First-principles data

## ordered GeSe0.75S0.25 [Pmn21], share: 5
PBE0 with 5% exact exchange results
energy gap Eg from PBE0 with a mixing parameter of 5%: 0.97 eV
experiment: GeSe0.75S0.25 (alloy, Pnma): band gap = 1.27 eV (nanostructure, diffuse reflectance)